Simulation summary

GGA-PBEsol predicts that ZnAl₂O₄ spinel has a Poisson's ratio from the Hill-averaged bulk and shear moduli of 0.283, a longitudinal sound speed in the polycrystalline material of 8.620 km s⁻¹, a polycrystalline transverse sound velocity of 4.741 km s⁻¹ and a Debye temperature derived from elastic moduli of 743.3 K.
GGA-PBE gives ScAs (#225) (on the lattice of ScS) a Poisson's ratio from the Hill-averaged bulk and shear moduli of 0.294, a longitudinal sound speed in the polycrystalline material of 6.618 km s⁻¹, a polycrystalline transverse sound velocity of 3.575 km s⁻¹ and a Debye temperature derived from elastic moduli of 455.8 K.
GGA-PBEsol gives MgAl₂O₄ spinel a Poisson's ratio from the Hill-averaged bulk and shear moduli of 0.280, a longitudinal sound speed in the polycrystalline material of 9.523 km s⁻¹, a polycrystalline transverse sound velocity of 5.263 km s⁻¹ and a Debye temperature derived from elastic moduli of 823.5 K. Measurements on it find a Poisson's ratio of 0.26 (spinel, ceramic, Raytran spinel), a longitudinal speed of sound of 10 km/s (298 K), a transverse speed of sound of 5.494 km/s (spinel, single crystal, 298 K, Hill average from single-crystal elastic constants) and a Debye temperature of 879 K (from elastic constants, from Voigt-Reuss-Hill speeds of measured elastic constants).
GGA-PBEsol predicts that cubic Mg₂Sn (at 1 GPa) has a Poisson's ratio from the Hill-averaged bulk and shear moduli of 0.243, a longitudinal sound speed in the polycrystalline material of 4.873 km s⁻¹, a polycrystalline transverse sound velocity of 2.838 km s⁻¹ and a Debye temperature derived from elastic moduli of 320.6 K. Experimentally, Mg2Sn (Fm-3m) at ambient pressure has a Debye temperature of 340 K (from elastic constants, from measured elastic constants).
GGA-PBE gives NaCl-type LiI a Poisson's ratio from the Hill-averaged bulk and shear moduli of 0.241, a longitudinal sound speed in the polycrystalline material of 2.991 km s⁻¹, a polycrystalline transverse sound velocity of 1.748 km s⁻¹ and a Debye temperature derived from elastic moduli of 191.8 K. In the lab, it shows a Poisson's ratio of 0.261 (rock salt, single crystal, 295 K, Hill average of single-crystal constants, ultrasonic pulse), a longitudinal speed of sound of 2.844 km/s (NaCl structure, polycrystal, derived from elastic constants and density, VRH average), a transverse speed of sound of 1.609 km/s (NaCl structure, polycrystal, derived from elastic constants and density, VRH average) and a Debye temperature of 177 K (NaCl structure, 298 K, from elastic constants, from room-temperature elastic constants).
GGA-PBE predicts that 3C-GeC (remark: doubtful) has a Poisson's ratio from the Hill-averaged bulk and shear moduli of 0.176.
GGA-PBEsol gives zincblende GaP a Poisson's ratio from the Hill-averaged bulk and shear moduli of 0.241, a longitudinal sound speed in the polycrystalline material of 6.115 km s⁻¹, a polycrystalline transverse sound velocity of 3.573 km s⁻¹ and a Debye temperature derived from elastic moduli of 434.1 K. When GaP (F-43m) is measured, the Poisson's ratio is 0.31 (single crystal), the longitudinal speed of sound is 6.3 km/s, the transverse speed of sound is 3.75 km/s and the Debye temperature is 445 K (zincblende).
GGA-PBEsol gives InB₃N₄ (#215) (+1.5% biaxial strain in the (001) plane) a Poisson's ratio from the Hill-averaged bulk and shear moduli of 0.265, a longitudinal sound speed in the polycrystalline material of 9.309 km s⁻¹, a polycrystalline transverse sound velocity of 5.265 km s⁻¹ and a Debye temperature derived from elastic moduli of 867.9 K.
BLYP gives cubic perovskite CsCdBr₃ (#221) a Poisson's ratio from the Hill-averaged bulk and shear moduli of 0.296, a longitudinal sound speed in the polycrystalline material of 2.814 km s⁻¹, a polycrystalline transverse sound velocity of 1.514 km s⁻¹ and a Debye temperature derived from elastic moduli of 149.9 K.
PET-OMAD-S (machine-learned potential) gives cubic NbC a Poisson's ratio from the Hill-averaged bulk and shear moduli of 0.284, a longitudinal sound speed in the polycrystalline material of 7.492 km s⁻¹, a polycrystalline transverse sound velocity of 4.118 km s⁻¹ and a Debye temperature derived from elastic moduli of 613.9 K. In experiments on it, the Poisson's ratio is 0.227 and the Debye temperature is 742 K (from elastic constants, per gram-atom basis, average or preferred value).
GGA-PBEsol gives rocksalt BaSe (#225) a Poisson's ratio from the Hill-averaged bulk and shear moduli of 0.262, a longitudinal sound speed in the polycrystalline material of 3.718 km s⁻¹, a polycrystalline transverse sound velocity of 2.111 km s⁻¹ and a Debye temperature derived from elastic moduli of 213.4 K.
GGA-PBE predicts that NaI (Fm-3m) has a Poisson's ratio from the Hill-averaged bulk and shear moduli of 0.267, a longitudinal sound speed in the polycrystalline material of 2.708 km s⁻¹, a polycrystalline transverse sound velocity of 1.527 km s⁻¹ and a Debye temperature derived from elastic moduli of 154.7 K. As measured, NaI (Fm-3m) has a Poisson's ratio of 0.272 (isotropic average of measured elastic constants), a longitudinal speed of sound of 2.731 km/s (NaCl structure, polycrystal, derived from elastic constants and density, VRH average), a transverse speed of sound of 1.518 km/s (NaCl structure, polycrystal, derived from elastic constants and density, VRH average) and a Debye temperature of 164 K (calorimetric, near 0 K, from T^3 law).
GGA-PBEsol gives Li₂CuSb (#216) a Poisson's ratio from the Hill-averaged bulk and shear moduli of 0.229, a longitudinal sound speed in the polycrystalline material of 4.529 km s⁻¹, a polycrystalline transverse sound velocity of 2.687 km s⁻¹ and a Debye temperature derived from elastic moduli of 357.4 K.
GGA-PBEsol gives ReSi (P213) a Poisson's ratio from the Hill-averaged bulk and shear moduli of 0.329, a longitudinal sound speed in the polycrystalline material of 5.612 km s⁻¹, a polycrystalline transverse sound velocity of 2.830 km s⁻¹ and a Debye temperature derived from elastic moduli of 396.7 K. Experiment gives ReSi (P213) a Debye temperature of 420 K (FeSi type, calorimetric, extrapolated to 0 K).
GGA-PBEsol gives rocksalt ZrC a Poisson's ratio from the Hill-averaged bulk and shear moduli of 0.208, a longitudinal sound speed in the polycrystalline material of 8.316 km s⁻¹, a polycrystalline transverse sound velocity of 5.047 km s⁻¹ and a Debye temperature derived from elastic moduli of 710.9 K. When it is measured, the Poisson's ratio is 0.19 (cubic), the longitudinal speed of sound is 8.24 km/s (298 K) and the Debye temperature is 649 K (NaCl type, calorimetric).
GGA-PBEsol gives A15 Zr₃Sn (#223) a Poisson's ratio from the Hill-averaged bulk and shear moduli of 0.326, a longitudinal sound speed in the polycrystalline material of 4.740 km s⁻¹, a polycrystalline transverse sound velocity of 2.407 km s⁻¹ and a Debye temperature derived from elastic moduli of 288.6 K.
GGA-PBEsol predicts that rock-salt CaO (Fm-3m) has a Poisson's ratio from the Hill-averaged bulk and shear moduli of 0.219, a longitudinal sound speed in the polycrystalline material of 8.055 km s⁻¹, a polycrystalline transverse sound velocity of 4.833 km s⁻¹ and a Debye temperature derived from elastic moduli of 667.8 K. In experiments on CaO (Fm-3m), the Poisson's ratio is 0.21 (polycrystal, 298 K), the longitudinal speed of sound is 8.211 km/s (rock salt, 298 K, Hill average of single-crystal constants, pulse ultrasonics), the transverse speed of sound is 4.932 km/s (rock salt, 298 K, Hill average of single-crystal constants, ultrasonic pulse) and the Debye temperature is 654 K (lime, from elastic constants).
GGA-PBEsol gives antifluorite Li2Se (Fm-3m) (+1% biaxial strain in the (001) plane) a Poisson's ratio from the Hill-averaged bulk and shear moduli of 0.187, a longitudinal sound speed in the polycrystalline material of 4.861 km s⁻¹, a polycrystalline transverse sound velocity of 3.017 km s⁻¹ and a Debye temperature derived from elastic moduli of 379.3 K.
PET-OMAD-S (machine-learned potential) predicts that HgTe (F-43m) has a Poisson's ratio from the Hill-averaged bulk and shear moduli of 0.392, a longitudinal sound speed in the polycrystalline material of 2.502 km s⁻¹, a polycrystalline transverse sound velocity of 1.056 km s⁻¹ and a Debye temperature derived from elastic moduli of 109.0 K. When it is measured, the Poisson's ratio is 0.344 (isotropic average of measured elastic constants), the longitudinal speed of sound is 2.76 km/s (298 K) and the Debye temperature is 141 K (from elastic constants, from ultrasonic elastic constants).
GGA-PBEsol predicts that antifluorite K₂Te has a Poisson's ratio from the Hill-averaged bulk and shear moduli of 0.290, a longitudinal sound speed in the polycrystalline material of 3.033 km s⁻¹, a polycrystalline transverse sound velocity of 1.650 km s⁻¹ and a Debye temperature derived from elastic moduli of 154.9 K.
GGA-PBE predicts that cubic ZnSe has a Poisson's ratio from the Hill-averaged bulk and shear moduli of 0.294, a longitudinal sound speed in the polycrystalline material of 4.274 km s⁻¹, a polycrystalline transverse sound velocity of 2.308 km s⁻¹ and a Debye temperature derived from elastic moduli of 267.3 K. Measurements on it find a Poisson's ratio of 0.28 (polycrystal, CVD), a longitudinal speed of sound of 4.27 km/s (298 K), a transverse speed of sound of 2.46 km/s and a Debye temperature of 270 K (cubic, single crystal).
GGA-PBE gives rocksalt NaBr (#225) a Poisson's ratio from the Hill-averaged bulk and shear moduli of 0.258, a longitudinal sound speed in the polycrystalline material of 3.339 km s⁻¹, a polycrystalline transverse sound velocity of 1.908 km s⁻¹ and a Debye temperature derived from elastic moduli of 209.0 K. Measurements on it find a Poisson's ratio of 0.26, a longitudinal speed of sound of 3.357 km/s (rock salt, 298 K, Hill average of single-crystal elastic constants, ultrasonic pulse), a transverse speed of sound of 1.928 km/s (rock salt, 298 K, Hill average of single-crystal elastic constants, ultrasonic pulse) and a Debye temperature of 224 K (NaCl structure, 298 K, from elastic constants).
GGA-PBE gives Mg₂Si (#225) a Poisson's ratio from the Hill-averaged bulk and shear moduli of 0.171, a longitudinal sound speed in the polycrystalline material of 7.622 km s⁻¹, a polycrystalline transverse sound velocity of 4.803 km s⁻¹ and a Debye temperature derived from elastic moduli of 566.3 K. As measured, it has a Poisson's ratio of 0.18 and a Debye temperature of 450 K (300 K).
GGA-PBEsol gives TiSiC₂ (#115) (+1% biaxial strain in the (110) plane) a Poisson's ratio from the Hill-averaged bulk and shear moduli of 0.365, a longitudinal sound speed in the polycrystalline material of 8.536 km s⁻¹, a polycrystalline transverse sound velocity of 3.938 km s⁻¹ and a Debye temperature derived from elastic moduli of 582.2 K.